DFT results

r2SCAN meta-GGA predicts that trigonal HgMg3S2Se2 [P3m1, trigonal] has an a-axis lattice constant of 4.155 Å and a cell length c of 13.50 Å.

DFT (PBEsol) gives tetragonal ScGaAl2N4 (scandium gallium aluminum nitride) [P-42m, tetragonal] ((001) plane strained biaxially by +3.6%) an a-axis lattice constant of 4.673 Å, a cell length c of 4.337 Å, a mass density of 3.940 g/cc, a mean nearest-neighbour distance of 1.955 Å, a shortest Al–neighbor distance in the first coordination shell of 1.932 Å and a maximum first-shell bond length around aluminum of 1.932 Å.

DFT (PBE) predicts that hexagonal Pt2B (platinum boride) [P63/mmc, hexagonal] has an a-axis lattice constant of 2.939 Å and a cell length c of 10.42 Å.

DFT (PBE) gives Na2MnCoAs2 [P-4m2] (remark: doubtful) an a-axis lattice constant of 3.963 Å and a cell length c of 7.095 Å.

DFT (PBEsol) gives InAlO3 [R3m] (-1.5% biaxial strain in the (0001) plane) an a-axis lattice constant of 3.194 Å, a cell length c of 18.15 Å, a mass density of 5.897 g/cc, a mean nearest-neighbour distance of 1.929 Å, a shortest O–neighbor distance in the first coordination shell of 1.844 Å and a maximum first-shell bond length around oxygen of 1.908 Å.

r2SCAN meta-GGA predicts that B1 NSc has an a-axis lattice constant of 4.498 Å, a mass density of 4.303 g/cc, a mean nearest-neighbour distance of 2.249 Å, a shortest Sc–neighbor distance in the first coordination shell of 2.249 Å and a maximum first-shell bond length around scandium of 2.249 Å. Experiment gives NSc (Fm-3m) a = 4.502 Å (rocksalt) and a density of 4.21 g/cm³ (B1).

DFT (PBEsol) gives rock-salt RbBr [Fm-3m] an a-axis lattice constant of 6.844 Å, a mass density of 3.427 g/cc, a mean nearest-neighbour distance of 3.422 Å and an average bond length from Br to its 6 closest atoms of 3.422 Å. As measured, RbBr (Fm-3m) has a = 6.85 Å and a density of 3.35 g/cm³ (cubic, 298 K).

DFT (PBEsol) predicts that the point defect C_B in orthorhombic Pd3B (palladium boride) [Pnma, orthorhombic] (12.5% C substitution) has an a-axis lattice constant of 5.437 Å, a length of lattice vector b of 7.558 Å, a cell length c of 4.831 Å, an average of the 6 shortest interatomic distances from the doping site of 2.128 Å and a ΔV_atom/V_atom of -0.029 %.

DFT (PBEsol) gives hexagonal Lu [P63/mmc, hexagonal] ((0001) plane strained biaxially by +1%) an a-axis lattice constant of 3.480 Å, a cell length c of 5.328 Å, a mass density of 10.40 g/cc, a mean nearest-neighbour distance of 3.337 Å, a shortest Lu–neighbor distance in the first coordination shell of 3.337 Å and a maximum first-shell bond length around lutetium of 3.480 Å. Experiment gives unstrained Lu (hcp, P63/mmc) a = 3.5, c = 5.55 Å (298 K). Experiment gives unstrained Lu (hexagonal, P63/mmc) a density of 9.84 g/cm³ (298 K).

DFT (PBEsol) predicts that α-Ta2C [P-3m1] (-3.6% biaxial strain in the (0001) plane) has an a-axis lattice constant of 2.984 Å, a cell length c of 5.028 Å, a mass density of 16.02 g/cc, a mean nearest-neighbour distance of 2.146 Å, a shortest C–neighbor distance in the first coordination shell of 2.146 Å and a maximum first-shell bond length around carbon of 2.146 Å. Measurements on unstrained Ta2C (P-3m1) find a = 3.106, c = 4.946 Å (293 K, diffraction) and a density of 14.9 g/cm³ (X-ray density).

PBE+D3(BJ) predicts that In3GaSe3S [P3m1] has an a-axis lattice constant of 3.929 Å, a cell length c of 16.43 Å, a mass density of 5.166 g/cc, a mean nearest-neighbour distance of 2.586 Å, a shortest In–neighbor distance in the first coordination shell of 2.549 Å and a maximum first-shell bond length around indium of 2.797 Å.

DFT (PBEsol) predicts that chalcopyrite ZnGeAs2 [I-42d] has an a-axis lattice constant of 5.661 Å, a cell length c of 11.20 Å, a mass density of 5.327 g/cc and a mean nearest-neighbour distance of 2.440 Å. In the lab, it shows a = 5.672, c = 11.153 Å (chalcopyrite, 298 K) and a density of 5.26 g/cm³ (298 K, pycnometry).

DFT (PBEsol) gives B2 ScIr [Pm-3m] an a-axis lattice constant of 3.192 Å, a mass density of 12.12 g/cc and a mean nearest-neighbour distance of 2.764 Å. Experimentally, ScIr (Pm-3m) has a = 3.205 Å (CsCl type).

DFT (PBEsol) predicts that sinoite (N2OSi2) has an a-axis lattice constant of 8.931 Å, a length of lattice vector b of 5.521 Å, a cell length c of 4.868 Å, a mass density of 2.773 g/cc and a mean nearest-neighbour distance of 1.671 Å. When it is measured, a = 8.843, b = 5.473, c = 4.835 Å (diffraction, on the paper's own axes) and the density is 2.84 g/cm³ (sinoite, calculated density).

DFT (PBEsol) gives zinc-blende AsGa an a-axis lattice constant of 5.664 Å, a mass density of 5.288 g/cc and a mean nearest-neighbour distance of 2.452 Å. In the lab, it shows a = 5.653 Å (cubic) and a density of 5.318 g/cm³ (cubic, 300 K).

DFT (PBEsol) gives NaCl-type AsSn an a-axis lattice constant of 5.719 Å, a mass density of 6.877 g/cc, a mean nearest-neighbour distance of 2.859 Å and an average bond length from As to its 6 closest atoms of 2.859 Å. Experimentally, AsSn (Fm-3m) has a = 5.725 Å (rock salt).

DFT (PBEsol) gives Ti3AlC [Pm-3m] an a-axis lattice constant of 4.141 Å, a mass density of 4.271 g/cc and a mean nearest-neighbour distance of 2.242 Å. Experimentally, Ti3AlC (Pm-3m) has a = 4.156 Å (powder).

DFT (PBEsol) gives zinc-blende BP [F-43m] an a-axis lattice constant of 4.521 Å, a mass density of 3.004 g/cc, a mean nearest-neighbour distance of 1.957 Å and an average bond length from B to its 4 closest atoms of 1.957 Å. When BP (F-43m) is measured, a = 4.538 Å (zinc blende, single crystal, 100 K, single-crystal XRD) and the density is 2.97 g/cm³ (cubic, theoretical density).

DFT (PBEsol) gives C54 Si2Ti (at 12 GPa) an a-axis lattice constant of 4.647 Å, a length of lattice vector b of 7.961 Å, a cell length c of 8.354 Å, a mass density of 4.472 g/cc, a mean nearest-neighbour distance of 2.475 Å and a shortest Ti–neighbor distance in the first coordination shell of 2.486 Å. As measured, Si2Ti (C54, Fddd) at ambient pressure has a density of 4.12 g/cm³ (calculated from lattice constants, X-ray). As measured, Si2Ti (Fddd) has a = 4.8, b = 8.268, c = 8.552 Å (diffraction, on the paper's own axes).

DFT (PBEsol) predicts that tetragonal MgZnO2 (magnesium zinc oxide) [P4/mmm, tetragonal] ((110) plane strained biaxially by +2.4%) has an a-axis lattice constant of 3.010 Å, a cell length c of 4.340 Å, a mass density of 5.144 g/cc, a mean nearest-neighbour distance of 2.082 Å, a shortest Mg–neighbor distance in the first coordination shell of 2.082 Å and a maximum first-shell bond length around magnesium of 2.174 Å.

DFT (PBEsol) gives monoclinic ZrO2 [P21/c] (at 3 GPa) an a-axis lattice constant of 5.087 Å, a length of lattice vector b of 5.216 Å, a cell length c of 5.231 Å, a mass density of 5.972 g/cc, a mean nearest-neighbour distance of 2.076 Å and a shortest O–neighbor distance in the first coordination shell of 2.046 Å. In the lab, ZrO2 (P21/c) shows a = 5.151, b = 5.212, c = 5.317 Å (high-resolution neutron powder diffraction, on the paper's own axes). In the lab, ZrO2 (α, monoclinic, P21/c) at ambient pressure shows a density of 5.68 g/cm³ (293 K).

DFT (PBEsol) predicts that wurtzite InN [P63mc] has an a-axis lattice constant of 3.539 Å, a cell length c of 5.716 Å, a mass density of 6.901 g/cc, a mean nearest-neighbour distance of 2.157 Å, a shortest N–neighbor distance in the first coordination shell of 2.157 Å and a maximum first-shell bond length around nitrogen of 2.166 Å. Experiment gives it a = 3.545, c = 5.703 Å (wurtzite, 298 K) and a density of 6810 kg/m³ (wurtzite, 300 K).

r2SCAN meta-GGA gives YScIn2N4 [I-4m2] an a-axis lattice constant of 4.733 Å, a cell length c of 9.242 Å, a mass density of 6.731 g/cc and a mean nearest-neighbour distance of 2.279 Å.

rev-vdW-DF2 predicts that orthorhombic BN [Fmm2, orthorhombic] has an a-axis lattice constant of 2.514 Å, a length of lattice vector b of 6.597 Å, a cell length c of 4.348 Å, a mass density of 2.286 g/cc and a mean nearest-neighbour distance of 1.450 Å. Experiment gives BN (phase not stated) a density of 2.27 g/cm³ (theoretical density).